First-principles data

In experiments on GaAs (zincblende, F-43m), the formation enthalpy is -74.1 kJ/mol (298.15 K).
Task: estimate the r2SCAN+D3(BJ) result for GaAs (gallium(III) arsenide) (space group P4<sub>2</sub>/mnm) (remark: doubtful: it includes the strain energy of another functional's geometry).
Answer: energy of formation -0.35 eV per atom

Q: What does DFT-r2SCAN give for intermetallic Ta<sub>3</sub>WMo<sub>8</sub> (space group P1)?
A: The energy of formation is -0.11 eV per atom.

Q: What does PET-OMat-S (machine-learned potential) give for MgCd5Se2Te4 (space group P3m1)?
A: The energy of formation is -0.57 eV per atom.

Task: estimate the r2SCAN+rVV10 result for 1T-chromium ditelluride (space group P-3m1).
Answer: energy of formation -0.36 eV per atom

Task: estimate the PET-MAD-S 1.6 (machine-learned potential) result for ordered Hf<sub>0.5</sub>Ti<sub>1.5</sub>Zr<sub>2</sub>N (space group Fmmm).
Answer: energy of formation -0.75 eV per atom

Task: estimate the DFT-PBEsol result for Na4Se3S (space group P3m1).
Answer: energy of formation -0.81 eV per atom

Task: estimate the DFT-r2SCAN result for Ge2 Nb1 Si2 W1 (space group Cm).
Answer: energy of formation -0.21 eV per atom

Task: estimate the MACE-MPA-0 (machine-learned potential) result for gold rhodium sulfide (AuRhS<sub>2</sub>) (space group R-3m).
Answer: energy of formation -0.35 eV per atom

Task: estimate the r2SCAN+rVV10 result for zirconium telluride (Zr<sub>5</sub>Te<sub>6</sub>) (space group P-3m1).
Answer: energy of formation -1.06 eV per atom

Q: What does DFT-r2SCAN give for chromium germanide (Cr<sub>3</sub>Ge) (space group P4/mmm)?
A: The energy of formation is 0.02 eV per atom.

Q: What does r2SCAN+rVV10 give for BaPt2Bi2 (space group I4/mmm)?
A: The energy of formation is -0.62 eV per atom.

Task: estimate the PET-MAD-S 1.6 (machine-learned potential) result for ordered Zr<sub>0.5</sub>Hf<sub>0.5</sub>N (space group Pmmn).
Answer: energy of formation -1.95 eV per atom

Q: What does HSEsol give for Heusler alloy Ru<sub>2</sub>TiGe?
A: The energy of formation is -1.00 eV per atom.

Q: What does DFT (LDA) give for Nb3TaTiMo2 (space group R3m) (1 + 1 superlattice) (remark: doubtful: it includes the strain energy of another functional's geometry)?
A: The energy of formation is -0.06 eV per atom.

Q: What does DFT-r2SCAN give for calcium tin sulfide (Ca<sub>4</sub>SnS<sub>5</sub>) (space group I4/mmm)?
A: The energy of formation is -2.04 eV per atom.

Task: estimate the PBEsol+D3(BJ) result for Cd3 S2 Te1 (space group P6<sub>3</sub>mc).
Answer: energy of formation -0.48 eV per atom

Task: estimate the MS-PBEl result for Cs2 Ge1 P2 (space group Ibam).
Answer: energy of formation -0.43 eV per atom

Task: estimate the r2SCAN+rVV10 result for Br1 I2 Na1 Sr1 (space group P2<sub>1</sub>/m).
Answer: energy of formation -1.85 eV per atom

Q: What does DFT-r2SCAN give for CsLuP2O7 (space group P21/c)?
A: The energy of formation is -2.91 eV per atom.

As measured, Co2TiSn (Fm-3m) has a formation enthalpy of -154 kJ/mol (powder, 298 K, high-temperature direct synthesis calorimetry).
Q: What does DFT-r2SCAN give for Heusler Co<sub>2</sub>TiSn?
A: The energy of formation is -0.38 eV per atom.

Task: estimate the DFT-PBEsol result for tantalum ruthenium nitride (Ta<sub>3</sub>RuN<sub>4</sub>) (space group P-3m1).
Answer: energy of formation -0.79 eV per atom

Task: estimate the DFT-r2SCAN result for lanthanum iridium bismuth antimonide (La<sub>2</sub>Ir<sub>4</sub>BiSb<sub>3</sub>) (space group P-4m2).
Answer: energy of formation -0.64 eV per atom

Q: What does DFT-r2SCAN give for ScAlSe3 (space group No. 12)?
A: The energy of formation is -1.45 eV per atom.

In the lab, Nb3Pb (Pm-3n) shows a formation enthalpy of -41.6 kJ/mol (high-temperature direct synthesis calorimetry).
Task: estimate the MS2 result for A15 Nb3Pb (space group Pm-3n).
Answer: energy of formation 0.01 eV per atom